First-principles data

[HSE06] glassy Al₂SiO₅, hydrogen interstitial (remark: this method failed its lab check; a learned potential made the glass; HSE06 spreads holes too much in silica): standard deviation over sites of the transition level above valence band (+1/0) = 0.54 eV, standard deviation over sites of the transition level above valence band (0/-1) = 0.43 eV, standard deviation over sites of the transition level above valence band (+1/-1) = 0.30 eV
[r2SCAN+rVV10] C₆H₁₂FeN₈O₈ (space group P1̄, #2): mean Bader basin volume (Fe) = 7.7 Å³, mean Bader basin volume (C) = 8.9 Å³, mean Bader basin volume (O) = 16.4 Å³, mean Bader basin volume (N) = 12.3 Å³, mean Bader basin volume (H) = 2.9 Å³
[r2SCAN] Ti₃Co₃NiPtAl₂ (space group Cm, #8), -3.6% [010] uniaxial strain, lateral dimensions fixed: mean distance to the nearest neighbour = 2.483 Å, shortest distance from Pt to its first shell of neighbours = 2.539 Å, longest distance from Pt to its first shell of neighbours = 3.116 Å
[r2SCAN+U] Sr₉Ni₇O₂₁ (space group R3̄c, #167): highest phonon frequency = 696 cm-1, mean phonon frequency = 329 cm-1, Debye temperature of the mean phonon frequency = 631 K, widest phonon gap = 15 cm-1, zero point energy = 61.1 meV/atom, isochoric specific heat at 298 K = 0.475 J/(g K)
[r2SCAN] K₅Pr₄Si₄O₁₆F (space group I4̄, #82): rms displacement along one axis at 298 K (K) = 0.099 Å, rms displacement along one axis at 298 K (Pr) = 0.071 Å, rms displacement along one axis at 298 K (Si) = 0.068 Å, rms displacement along one axis at 298 K (O) = 0.091 Å, rms displacement along one axis at 298 K (F) = 0.112 Å
[r2SCAN] Sr₂Au₃ZnSn₄ (space group P4̄m2, #115): quadrupole coupling size (Zn) = 9.67 MHz, highest NQR line (Zn) = 2.90 MHz
[r2SCAN-L] ZrRhNiGa (space group F4̄3m, #216): volume = 15.1 Å³/atom
[r2SCAN] VO₂F (vanadium dioxyfluoride) (space group Cc, #9), calculated at 300 K: lattice thermal conductivity = 4.7 W/(m K), isotopically pure lattice thermal conductivity = 4.7 W/(m K), lattice thermal conductivity in 100 nm grains = 4.2 W/(m K), lattice thermal diffusivity = 1.9 mm²/s, isochoric heat capacity = 2.52 MJ/(m³ K), heat capacity weighted anharmonic linewidth percent of frequency = 3.1
[r2SCAN] HgMo6S8 (space group R-3), (10-11) surface, ending in half a plane of Hg over S: surface energy = 0.41 J/m2
[r2SCAN+rVV10] Sr₂CaBiP (space group P4/mmm, #123): calculated least direct gap = 0.30 eV, calculated band gap with spin-orbit coupling = 0.00 eV
[r2SCAN+rVV10] I41/amd Sn(100) on P-4m2 CdZnTe2(100) [zincblende (110)] (remark: this method failed a lab check: work of separation): work of separation = 0.420 J/m²
[r2SCAN+rVV10] C₁₄H₁₂Cl₂N₂O (space group P1̄, #2): electrons per atom (filled shells, C 2p) = 2.7, band centre from the valence band top (filled shells, C 2p) = -5.55 eV, electrons per atom (filled shells, H 1s) = 0.7, band centre from the valence band top (filled shells, H 1s) = -6.00 eV, electrons per atom (filled shells, O 2p) = 4.6, band centre from the valence band top (filled shells, O 2p) = -3.28 eV
[HSE06 with spin–orbit coupling] ordered W₀.₅Mo₀.₅S₂ (space group Cmm2, #35), holes: highest power factor over relaxation time (300 K) = 3.9 ×10¹⁰ W/(m K² s), highest power factor over relaxation time (600 K) = 13 ×10¹⁰ W/(m K² s), highest power factor over relaxation time (900 K) = 27 ×10¹⁰ W/(m K² s)
[r2SCAN] Rh₀.₅Ir₀.₅Si (space group Pnma, #62), configurationally random alloy: volume = 13.9 Å³/atom
[HSE06] Bi in place of Ge at the interface of NiGe(101) on Ge(111), 1.79×10¹⁴ per cm² (remark: the reference site may not be converged; an idealized interface; the same calculation in r2SCAN failed its lab check): segregation energy (from the interior of Ge) = -1.39 eV, segregation energy (from the interior of NiGe) = -0.95 eV, partition energy (inside NiGe less inside Ge) = -0.44 eV
[optB86b-vdW] hcp hafnium (space group P6₃/mmc, #194): bulk modulus = 114 GPa [experiment: bulk modulus 109 GPa]
[r2SCAN] BaCrOsO6 (space group P312): formation energy = -2.02 eV/atom
[r2SCAN] Ho6WO12 (space group R-3): mean phonon frequency (Ho) = 142 cm-1, mean phonon frequency (W) = 186 cm-1, mean phonon frequency (O) = 434 cm-1
[r2SCAN] (11̄1) ordered TiGe₀.₁₂₅Si₀.₈₇₅ surface (space group P1̄, #2), top layer 4 Si, then 4 Ti: work function = 4.42 eV
[r2SCAN+rVV10] KAgMgCl4 (space group P21/m): electron mass (along a) = 0.44 m_e, electron mass (along b) = 0.45 m_e, electron mass (normal to the ab plane) = 0.51 m_e
[r2SCAN] Al on AlAs(001): interface energy = 0.97 J/m²
[r2SCAN+rVV10] CrPS4 (space group P-1), at 600 K: frequency below which heat is carried in 100 nm grains (50%) = 63 cm-1, frequency below which heat is carried in 100 nm grains (90%) = 204 cm-1
[HSE06] Al4GeO8 (space group C2/m), N on O's site, site 4i at 0.44 0 0.08 (remark: further charges may be stable): transition level above valence band (0/-1) = 2.78 eV, transition level below conduction band (0/-1) = 3.17 eV
[r2SCAN with HSE06 band edges] AgAlGe₂O₆ (space group C2/c, #15), strontium-for-silver substitution, equilibrated with the crystal's decomposition phases: formation energy with Fermi level at valence band top (charge +1) = -0.94 eV, formation energy with Fermi level at valence band top (charge -1) = 4.96 eV
[HSE06] BaZrAs₂ (space group P6₃/mmc, #194): lowest optical phonon at the zone centre (negative if imaginary) = 59.30 cm⁻¹
[r2SCAN] Pd4Pt4Au (space group I4/mmm): Curie temperature = 234 K, mean field temperature = 306 K, Curie Weiss temperature = 306 K, magnon bandwidth = 673 meV
[r2SCAN] (010) La₂WO₆ surface (space group Pmn2₁, #31), top layer O, then 2 O, from the bulk band edges: surface electron affinity = 3.23 eV
[HSE06 with spin–orbit coupling] SrAs₂O₆ (space group P3̄1m, #162), electrons in the conduction band: Seebeck coefficient at 300 K (doping 1e+18 per cm³) = -394 μV/K, Seebeck coefficient at 300 K (doping 1e+19 per cm³) = -204 μV/K, Seebeck coefficient at 300 K (doping 1e+20 per cm³) = -64 μV/K
[r2SCAN] Fe₃Rh₁₂Ir (space group P4/mmm, #123): states at Fermi level with spin-orbit coupling = 0.91 per eV per atom, cohesive energy with spin-orbit coupling = 5.29 eV/atom
[PBEsol] KN₃ (potassium azide) (space group R3̄m, #166): volume = 20.0 Å³/atom [experiment: KN3 (I4/mcm): volume 16.62 Å³/atom (diffraction)]
[r2SCAN with HSE06 band edges] Hf3Ni4Bi4 (space group I-42m): p type limit above valence band = 0.24 eV, n type limit below conduction band = -0.50 eV
[r2SCAN with HSE06 band edges] Y₃InO₆ (space group R3̄, #148), interstitial indium, defect formation energy minimized over growth conditions: formation energy with Fermi level in mid gap = 2.85 eV